For scandium, the first ionization energy is 6.56 eV.

Tables give the first ionization energy of titanium as 6.83 eV.

Vanadium has a first ionization energy of 6.75 eV.

For chromium, the first ionization energy is 6.77 eV.